Task: estimate the PBEsol on HSE06 bands with spin–orbit coupling result for ordered Mg0.5Zn0.5O (P3m1) (-1% biaxial strain in the (0001) plane).
Answer: 300 K electron mobility averaged over x, y and z 183.7 cm2/V·s, average electron mobility μe parallel to the strain plane at room temperature 200.9 cm2/V·s and electron mobility μe normal to the strain plane at room temperature 149.2 cm2/V·s

Task: estimate the r²SCAN+rVV10 result for BeNa2B2O5 (C2/c).
Answer: volume 10.1 Å³/atom
Experiment gives it a volume of 10.51 Å³/atom (293 K, diffraction).

Task: estimate the PBEsol result for anatase-type ZrO2 (I4_1/amd) (-2% biaxial strain in the (110) plane).
Answer: static dielectric constant κ 15.6
Experimentally, ZrO2 (phase not stated) has a static permittivity of 25 (gate dielectric).

Q: What does r²SCAN give for LaRuP (Pnma)?
A: The smallest principal value of the plasma frequency tensor is 1.88 eV, the ħω_p (largest principal component) is 2.64 eV, the r.m.s. velocity on the Fermi surface is 2.46 10⁵ m/s, the ρλ product is 30.5 10⁻¹⁶ Ω m², the best-axis resistivity scaling figure of merit ρ0 × λ is 23.9 10⁻¹⁶ Ω m² and the (ρλ)_max (worst axis) is 37.6 10⁻¹⁶ Ω m².

Task: estimate the GW (G₀W₀@HSE06) result for PtBaF6 (R-3).
Answer: calculated electronic band gap 7.42 eV

Q: What does r²SCAN+rVV10 give for ReRbO2Cl4 (P1)?
A: The density is 3.95 g/cm3 and the energy above the convex hull of competing phases is 12 meV per atom.

Task: estimate the r²SCAN+rVV10 result for Ga2Ca4N3H (P4mm).
Answer: volume 15.4 Å³/atom

Q: What does SevenNet-l3i5 (machine-learned potential) give for AlInNSb (R3m)?
A: The volume is 22.3 Å³/atom.

Q: What does PBE+D3(BJ) give for a freestanding sheet of SnTiS4 (P2/m) (1 layer)?
A: The E_vac − E_VBM is 6.32 eV.

Task: estimate the r²SCAN+rVV10 result for AuCs6SbTe (P-6).
Answer: E_form -0.72 eV per atom

Q: What does r²SCAN give for Cu2SrO2 (I4_1/amd)?
A: The E_form is -1.52 eV per atom.

Q: What does r²SCAN+rVV10 give for BaK2Br4 (I-42d)?
A: The E_form is -2.22 eV per atom.

Task: estimate the r²SCAN result for SnScNa (Pnma).
Answer: density 3.74 g/cm3, energy above the convex hull of competing phases 117 meV per atom and energy of cohesion 3.19 eV per atom

Task: estimate the PBE result for AgBF4 (I4_1/a).
Answer: density 4.06 g/cm3, energy above the convex hull of competing phases 5 meV per atom and energy of cohesion 4.52 eV per atom

Q: What does r²SCAN+rVV10 give for NaMgPO4 (Pnma) (remark: without LO-TO splitting)?
A: The ω_max(Γ) is 1139 cm-1.

Task: estimate the r²SCAN result for Cs2CrI4 (P4/mmm).
Answer: conduction band edge spin splitting 0.00 eV

Q: What does r²SCAN give for SnCaO3 (Imma)?
A: The total magnetic moment per atom is 0.00 Bohr magnetons per atom.

Q: What does r²SCAN give for CsRuP2O8 (C2/m)?
A: The density is 3.79 g/cm3, the energy above the convex hull of competing phases is 9 meV per atom and the energy of cohesion is 5.03 eV per atom.

Task: estimate the r²SCAN+rVV10 result for hexagonal BiNa3 (P6_3/mmc).
Answer: volume 30.3 Å³/atom

Task: estimate the PBEsol result for AuTi2 (I4/mmm).
Answer: calculated electronic band gap 0.00 eV

Task: estimate the r²SCAN result for Zr3O (P6_322) (wavelength: 633, thickness: 10).
Answer: minimum plasma frequency over polarization directions 1.86 eV, reflectivity at 633 nm 52 %, quasi-static Q_LSPR (−ε1/ε2) at 633 nm 0.00, CIELAB lightness 78, redness (a*) -3 and CIE 1976 colour parameter b* 0.00

Q: What does revPBE+D3 give for 3C-SiC (+3% biaxial strain in the (110) plane)?
A: The calculated direct band gap is 4.127 eV.
In experiments on unstrained SiC (3C, F-43m), the smallest direct gap is 6.0 eV (298 K).

Q: What does PET-OMAD-S (machine-learned potential) give for zircon-type LuAsO4?
A: The volume is 13.1 Å³/atom.
When LuAsO4 (I41/amd) is measured, the volume is 12.53 Å³/atom (diffraction).

Q: What does r²SCAN give for ZrNbSi2 (R-3m)?
A: The volume is 18.2 Å³/atom.